Computed values

When orthorhombic RbBa5Sn2Bi [Amm2] is calculated with r2SCAN+rVV10, the volume is 44 Å³/atom. We ran PBE+D4 on rock-salt LiCl and found that its volume is 17 Å³/atom. In the lab, LiCl (Fm-3m) shows a volume of 17.00 Å³/atom (diffraction). When cubic TcRhGa2 [Fm-3m] is calculated with DFT (r2SCAN), the volume is 14 Å³/atom. We ran DFT-PBE on rock-salt LaS [Fm-3m] (-0.8% biaxial strain in the (001) plane) and found that its volume is 25 Å³/atom. Experimentally, unstrained LaS (Fm-3m) has a volume of 25.08 Å³/atom (diffraction). When ZnGeN2 [R-3m] (+1.2% biaxial strain in the (0001) plane) is calculated with PET-OMat-S (machine-learned potential), the volume is 10 Å³/atom. In the lab, unstrained ZnGeN2 (Pna21) shows a volume of 11.40 Å³/atom (diffraction). When CoPdSi2 [P21] (+2.4% uniaxial strain along [100]) is calculated with DFT (LDA), the volume is 12 Å³/atom. When trigonal In3NP2 [P3m1] is calculated with DFT (LDA), the volume is 21 Å³/atom. We ran rev-vdW-DF2 on orthorhombic BN [Fmm2] (at 4 GPa) and found that its volume is 8 Å³/atom. In the lab, BN (F-43m) at ambient pressure shows a volume of 5.91 Å³/atom (diffraction).